DFT results

AuSb2 (Pa-3); DFT-r2SCAN; C_v(50 K) 37.8 J/(mol K); C_v(100 K) 60.6 J/(mol K); C_v(200 K) 70.8 J/(mol K); C_v(298 K) 72.9 J/(mol K); C_v(600 K) 74.4 J/(mol K); C_v(1000 K) 74.7 J/(mol K); vs measured: heat capacity = 79.5 J/(mol K) (298 K)
B3 Ba5 F1 O9 (Pnma); DFT-r2SCAN; C_v(50 K) 95 J/(mol K); C_v(100 K) 198 J/(mol K); C_v(200 K) 284 J/(mol K); C_v(298 K) 329 J/(mol K); C_v(600 K) 400 J/(mol K); C_v(1000 K) 428 J/(mol K)
Zr2Pt2GaSb (I-42d); DFT-r2SCAN; C_v(50 K) 45.0 J/(mol K); C_v(100 K) 100.8 J/(mol K); C_v(200 K) 134.4 J/(mol K); C_v(298 K) 142.2 J/(mol K); C_v(600 K) 147.6 J/(mol K); C_v(1000 K) 148.8 J/(mol K)
Er1 P2 Se6 Tl1 (P21); r2SCAN+rVV10; C_v(50 K) 103 J/(mol K); C_v(100 K) 166 J/(mol K); C_v(200 K) 212 J/(mol K); C_v(298 K) 229 J/(mol K); C_v(600 K) 244 J/(mol K); C_v(1000 K) 247 J/(mol K)
Ho2Sn2O7 (Fd-3m); DFT-r2SCAN; C_v(50 K) 37 J/(mol K); C_v(100 K) 94 J/(mol K); C_v(200 K) 172 J/(mol K); C_v(298 K) 212 J/(mol K); C_v(600 K) 255 J/(mol K); C_v(1000 K) 267 J/(mol K)
CdGeO3 ilmenite; DFT-r2SCAN; C_v(50 K) 15.5 J/(mol K); C_v(100 K) 38.0 J/(mol K); C_v(200 K) 74.0 J/(mol K); C_v(298 K) 94.0 J/(mol K); C_v(600 K) 115.0 J/(mol K); C_v(1000 K) 121.0 J/(mol K)
As2 Cu1 Ga3 Te2 (P-4m2); r2SCAN+rVV10; C_v(50 K) 65.6 J/(mol K); C_v(100 K) 130.4 J/(mol K); C_v(200 K) 176.8 J/(mol K); C_v(298 K) 188.8 J/(mol K); C_v(600 K) 196.8 J/(mol K); C_v(1000 K) 198.4 J/(mol K)
Tl2Mn(H2P2O7)2·2H2O (P-1); r2SCAN+U; C_v(50 K) 121 J/(mol K); C_v(100 K) 214 J/(mol K); C_v(200 K) 338 J/(mol K); C_v(298 K) 431 J/(mol K); C_v(600 K) 589 J/(mol K); C_v(1000 K) 673 J/(mol K)
Ir3S8 (R-3); DFT-r2SCAN; C_v(50 K) 34 J/(mol K); C_v(100 K) 103 J/(mol K); C_v(200 K) 197 J/(mol K); C_v(298 K) 234 J/(mol K); C_v(600 K) 263 J/(mol K); C_v(1000 K) 271 J/(mol K)
Ga2 O9 Y4 (P21/c); DFT-r2SCAN; C_v(50 K) 44 J/(mol K); C_v(100 K) 126 J/(mol K); C_v(200 K) 238 J/(mol K); C_v(298 K) 294 J/(mol K); C_v(600 K) 350 J/(mol K); C_v(1000 K) 364 J/(mol K)
Ba3 Ni1 O9 Ta2 (P-3m1); r2SCAN+U; C_v(50 K) 61 J/(mol K); C_v(100 K) 152 J/(mol K); C_v(200 K) 255 J/(mol K); C_v(298 K) 304 J/(mol K); C_v(600 K) 352 J/(mol K); C_v(1000 K) 366 J/(mol K)
Ir1 Mg1 Nd2 O6 (P21/c); DFT-r2SCAN; C_v(50 K) 33 J/(mol K); C_v(100 K) 82 J/(mol K); C_v(200 K) 158 J/(mol K); C_v(298 K) 196 J/(mol K); C_v(600 K) 234 J/(mol K); C_v(1000 K) 243 J/(mol K)
Al1 Rh1 Ru1 Ti1 (F-43m); DFT-r2SCAN; C_v(50 K) 10.8 J/(mol K); C_v(100 K) 43.6 J/(mol K); C_v(200 K) 78.0 J/(mol K); C_v(298 K) 88.8 J/(mol K); C_v(600 K) 96.8 J/(mol K); C_v(1000 K) 98.8 J/(mol K)
Ca5 Se4 Te1 (I4/m); r2SCAN+rVV10; C_v(50 K) 81 J/(mol K); C_v(100 K) 173 J/(mol K); C_v(200 K) 225 J/(mol K); C_v(298 K) 238 J/(mol K); C_v(600 K) 247 J/(mol K); C_v(1000 K) 248 J/(mol K)
Ba2 O3 Sr1 (Fddd); DFT-r2SCAN; C_v(50 K) 44.4 J/(mol K); C_v(100 K) 91.8 J/(mol K); C_v(200 K) 127.8 J/(mol K); C_v(298 K) 138.6 J/(mol K); C_v(600 K) 147.0 J/(mol K); C_v(1000 K) 148.8 J/(mol K)
Ba2 Mg1 S5 Zr1 (Cmc21); r2SCAN+rVV10; C_v(50 K) 61.2 J/(mol K); C_v(100 K) 130.5 J/(mol K); C_v(200 K) 189.0 J/(mol K); C_v(298 K) 207.0 J/(mol K); C_v(600 K) 219.6 J/(mol K); C_v(1000 K) 223.2 J/(mol K)
BaB4Se7 (Pmn21); DFT-r2SCAN; C_v(50 K) 70 J/(mol K); C_v(100 K) 140 J/(mol K); C_v(200 K) 209 J/(mol K); C_v(298 K) 246 J/(mol K); C_v(600 K) 283 J/(mol K); C_v(1000 K) 293 J/(mol K)
Cu2 P7 (C2/m); DFT-r2SCAN; C_v(50 K) 32.4 J/(mol K); C_v(100 K) 87.3 J/(mol K); C_v(200 K) 158.4 J/(mol K); C_v(298 K) 189.0 J/(mol K); C_v(600 K) 214.2 J/(mol K); C_v(1000 K) 220.5 J/(mol K)
Y3Mg2VS8 (R-3m); DFT-r2SCAN; C_v(50 K) 66 J/(mol K); C_v(100 K) 176 J/(mol K); C_v(200 K) 284 J/(mol K); C_v(298 K) 316 J/(mol K); C_v(600 K) 340 J/(mol K); C_v(1000 K) 346 J/(mol K)
Fe1 V3 (Pm-3n); DFT-r2SCAN; C_v(50 K) 10.4 J/(mol K); C_v(100 K) 45.2 J/(mol K); C_v(200 K) 79.6 J/(mol K); C_v(298 K) 90.0 J/(mol K); C_v(600 K) 97.2 J/(mol K); C_v(1000 K) 98.8 J/(mol K)
Be1 La3 S7 Sb1 (P63); DFT-r2SCAN; C_v(50 K) 83 J/(mol K); C_v(100 K) 173 J/(mol K); C_v(200 K) 250 J/(mol K); C_v(298 K) 274 J/(mol K); C_v(600 K) 293 J/(mol K); C_v(1000 K) 296 J/(mol K)
Ca1 Cu3 O4 (Cmmm); DFT-r2SCAN; C_v(50 K) 28.8 J/(mol K); C_v(100 K) 76.8 J/(mol K); C_v(200 K) 136.0 J/(mol K); C_v(298 K) 163.2 J/(mol K); C_v(600 K) 188.8 J/(mol K); C_v(1000 K) 195.2 J/(mol K)
O4 Pb1 Sr2 (Pbam); DFT-r2SCAN; C_v(50 K) 30.8 J/(mol K); C_v(100 K) 74.2 J/(mol K); C_v(200 K) 128.1 J/(mol K); C_v(298 K) 149.8 J/(mol K); C_v(600 K) 167.3 J/(mol K); C_v(1000 K) 172.2 J/(mol K)
A15 Cr3Si; DFT-r2SCAN; C_v(50 K) 4.8 J/(mol K); C_v(100 K) 31.6 J/(mol K); C_v(200 K) 70.4 J/(mol K); C_v(298 K) 84.8 J/(mol K); C_v(600 K) 95.6 J/(mol K); C_v(1000 K) 98.4 J/(mol K); vs measured: heat capacity = 19.3 cal/(mol K) (298 K)
delta-AuSn; DFT-r2SCAN; C_v(50 K) 30.4 J/(mol K); C_v(100 K) 43.0 J/(mol K); C_v(200 K) 48.0 J/(mol K); C_v(298 K) 49.0 J/(mol K); C_v(600 K) 49.6 J/(mol K); C_v(1000 K) 49.8 J/(mol K); vs measured: heat capacity = 49.41 J/(mol K) (298 K)
K3 Sb1 Se3 (P213); r2SCAN+rVV10; C_v(50 K) 86.8 J/(mol K); C_v(100 K) 138.6 J/(mol K); C_v(200 K) 163.8 J/(mol K); C_v(298 K) 169.4 J/(mol K); C_v(600 K) 173.6 J/(mol K); C_v(1000 K) 174.3 J/(mol K)
Cl1 Na1; DFT-r2SCAN; C_v(50 K) 15.0 J/(mol K); C_v(100 K) 34.2 J/(mol K); C_v(200 K) 45.2 J/(mol K); C_v(298 K) 47.6 J/(mol K); C_v(600 K) 49.4 J/(mol K); C_v(1000 K) 49.6 J/(mol K); vs measured: heat capacity = 50.5 J/(mol K) (298.15 K, evaluated compilation)
BaInIO6 (P312); DFT-r2SCAN; C_v(50 K) 38.7 J/(mol K); C_v(100 K) 78.3 J/(mol K); C_v(200 K) 135.9 J/(mol K); C_v(298 K) 170.1 J/(mol K); C_v(600 K) 207.9 J/(mol K); C_v(1000 K) 217.8 J/(mol K)
Al2 O9 Se3 (P63/m); DFT-r2SCAN; C_v(50 K) 34 J/(mol K); C_v(100 K) 95 J/(mol K); C_v(200 K) 190 J/(mol K); C_v(298 K) 246 J/(mol K); C_v(600 K) 314 J/(mol K); C_v(1000 K) 336 J/(mol K)
USb2O6 (C2/m); r2SCAN+rVV10; C_v(50 K) 39.6 J/(mol K); C_v(100 K) 89.1 J/(mol K); C_v(200 K) 147.6 J/(mol K); C_v(298 K) 177.3 J/(mol K); C_v(600 K) 209.7 J/(mol K); C_v(1000 K) 218.7 J/(mol K)
Ba3Sr4O7 (Immm); DFT-r2SCAN; C_v(50 K) 94 J/(mol K); C_v(100 K) 203 J/(mol K); C_v(200 K) 293 J/(mol K); C_v(298 K) 321 J/(mol K); C_v(600 K) 342 J/(mol K); C_v(1000 K) 346 J/(mol K)
C8H9F8N4NiSb (P4/nmm); r2SCAN+rVV10; C_v(50 K) 87 J/(mol K); C_v(100 K) 180 J/(mol K); C_v(200 K) 294 J/(mol K); C_v(298 K) 375 J/(mol K); C_v(600 K) 549 J/(mol K); C_v(1000 K) 648 J/(mol K)